Simulation summary

Formula; Space group; Case; Method; Calculated bandgap [eV]; expt.
Mg₅Ni (110) surface; P4/mmm; 8.8 Å film; GGA-PBEsol; 0.00; -
LaZn3P3; P63/m; -; HSE06 hybrid DFT; 1.08; LaZn3P3 (hexagonal ScAl3C3-type, P63/mmc): band gap 0.4 eV (powder, UV-Vis diffuse reflectance)
Ni3CrSe4; P-43m; -; HSE06 hybrid DFT; 0.00; -
TlAgMnCl₄; P2₁/m; -; HSE06 hybrid DFT; 4.27; -